1. C₁₆H₂₀MnN₆O₈ (space group P1̄, #2): r2SCAN+rVV10 electron mass 9° off the [11̄0] direction 1.9 m0, electron mass 13° off the [110] direction 3.0 m0, effective electron mass at 16° to the ab-plane normal 8.8 m0
2. CoP₄Ru (space group P2/m, #10): r²SCAN elastic constant C44 104 GPa, elastic constant C55 177 GPa, elastic constant C66 186 GPa, elastic constant C15 -14.5 GPa, elastic constant C25 1.4 GPa, elastic constant C35 14.2 GPa
3. La₂MnO₆Ti (space group P2₁/c, #14): r2SCAN+U MFP above which phonons contribute half of κL at room temperature from the Boltzmann transport equation with r²SCAN+U 43.0 nm, relative weight of four-phonon processes in the scattering of heat-conducting phonons at room temperature (r2SCAN+U Boltzmann transport) 6.0 %
4. Ca2PdSn8 (space group P4/mmm): r²SCAN unscreened plasma frequency 4.39 eV, rms band velocity at the Fermi level 6.87 ×10⁵ m/s, bulk resistivity × electron mean free path 19.0 ×10⁻¹⁶ Ω m², smallest principal plasma frequency 4.26 eV, maximum plasma frequency 4.63 eV, ρ × λ (best axis) 17.0 ×10⁻¹⁶ Ω m²
5. α-lead fluoride (space group Pnma, #62): r2SCAN shifted to the HSE06 gap with spin–orbit coupling n∞ 1.89, optical dielectric constant 3.59, refractive index at 589 nm 1.94, birefringence in the long-wavelength limit 0.017, Δn(589 nm) 0.019, V-number 30; vs observed: refractive index 1.847 (at 589 nm, 9-coordinate polymorph); PbF2 (fluorite, Fm-3m): electronic permittivity 2.9 (approximate value)
6. Bi₁₂Ni₄Sr (space group Im3̄, #204): r2SCAN+rVV10 ε1 at 633 nm -8.2, imaginary part of the relative permittivity at 633 nm 24
7. As₂CuGa₃Se₂ (space group P4̄m2, #115), hole-type charge carriers: HSE06 with spin–orbit coupling highest power factor normalised by the relaxation time at room temperature with a Seebeck coefficient of magnitude no less than 100 microvolts per K 7.8 ×10¹⁰ W/(m K² s)
8. Ag₃La₃Sc₂ (space group Immm, #71): r²SCAN number of electrons in occupied 4d states per Ag atom 9.7, centroid of the occupied Ag 4d PDOS (EF = 0) -5.13 eV
9. MgPd₉Sn₂ (space group P4/mmm, #123): r²SCAN B0 158 GPa
10. CaCoLa₂O₆ (space group P2₁/c, #14): r2SCAN+U average volume per atom 13 Å³/atom
11. Ga₃Ge₂IrLa₃ (space group P6̄2m, #189): r²SCAN ρλ along the worst axis 48.7 ×10⁻¹⁶ Ω m²
12. Ca7TiN6 (space group Ibam): r²SCAN highest lattice vibrational frequency 751 cm^-1
13. AlRu₃Sc₂ (space group Cmmm, #65): r²SCAN interband ε2 at 3 eV 14, interband ε2 at 5 eV 13
14. cubic CdS(100)/As₂O₅(100) stack: r2SCAN+rVV10 shortest interfacial contact distance 1.67 Å
15. Sc2Mg2Ag2AuIn (space group P-4m2): r²SCAN interband ε2 at 3 eV 12, interband ε2 at 5 eV 8.4
16. AuCa₂Ga₃ (space group Cm, #8): r²SCAN interband ε2 at 3 eV 13, interband ε2 at 5 eV 5.6
17. CuLaS₂SeSn (space group Cmcm, #63): r²SCAN computed bandgap 1.5 eV
18. ZrIrSb (space group F-43m): HSE06 computed bandgap 2.1 eV; vs observed: optical gap 1.9 eV (diffuse reflectance)
19. Al₈MoZn₅ (space group I4̄m2, #119): r²SCAN number of electrons in occupied 4d states per Mo atom 6.1, centroid of the occupied Mo 4d PDOS (EF = 0) -2.19 eV, number of electrons in occupied 3d states per Zn atom 9.9, centroid of the occupied Zn 3d PDOS (EF = 0) -7.80 eV, number of electrons in occupied 3p states per Al atom 2.4, centroid of the occupied Al 3p PDOS (EF = 0) -4.12 eV
20. In₂SiTe (space group I4̄2d, #122): HSE06+D3 computed bandgap 1.3 eV
21. CoGaZr₂ (110) surface (space group P2₁/m, #11), 9.1 Å thick layer: r²SCAN E_vac − EF 4.6 eV
22. InMg₆Zn (space group P6̄m2, #187): r²SCAN ρλ along the worst axis 14.1 ×10⁻¹⁶ Ω m²
23. BeNa₂Se₄Si (space group I4̄, #82): LDA average volume per atom 22 Å³/atom
24. Ag₂Cl₈K₃Mn (space group P3̄m1, #164): r²SCAN site-averaged Mn spin moment (incl. induced contributions) 3.99 Bohr magnetons
25. AgLaNZr (space group Cmcm, #63), +1% (100) biaxial strain: r²SCAN distance from Zr to its farthest first-shell neighbor 2.305 Å, lattice strain Δd/d0 of the (100) planes -0.745 %
26. Mg₃PtRh₂ (space group P3̄m1, #164): r²SCAN unscreened Drude plasma frequency ħω_p 6.13 eV, minimum unscreened plasma energy over polarizations 5.86 eV, ħω of the lowest plasmon 15.37 eV, plasmonic quality factor −ε1/ε2 at 633 nm 0.56, solar absorptance of an opaque sample 33 %, daylight transmittance of a 10 nm film 29 %
27. amorphous 36.2In₂O₃·46.2ZnO·17.7Ga₂O₃: r2SCAN+rVV10 (remark: a learned potential made the glass) mass density (ρ) 6.21 g/cm^3
28. Mn₃Nb₃Si₂Zn (space group P6̄, #174): r2SCAN+DMFT at 600 K with a fixed double counting, paramagnetic paramagnetic DMFT band gap 0.0 eV, maximum DMFT instantaneous local moment √⟨m_z²⟩ 2.18 Bohr magnetons, maximum single-axis long-lived local moment of the paramagnetic phase from DMFT 0.92 Bohr magnetons
29. monoclinic dysprosium niobate: r²SCAN average volume per atom 12 Å³/atom
30. P63/mmc V2AlC(0001) on Fm-3m MgO(100): r2SCAN+rVV10 (remark: this method failed a lab check: work of separation) W_sep 0.929 J m-2
31. Cs₃I₆Y (space group P2₁/c, #14): r2SCAN+U ΔSCF, scaled to measurement est. first 4f-to-5d transition energy of Ce(III) in absorption 3.26 eV
32. film of Sn(100) on Zr-terminated SrZrO₃(101): r2SCAN+rVV10 with HSE06 band edges n-type barrier height 1.66 eV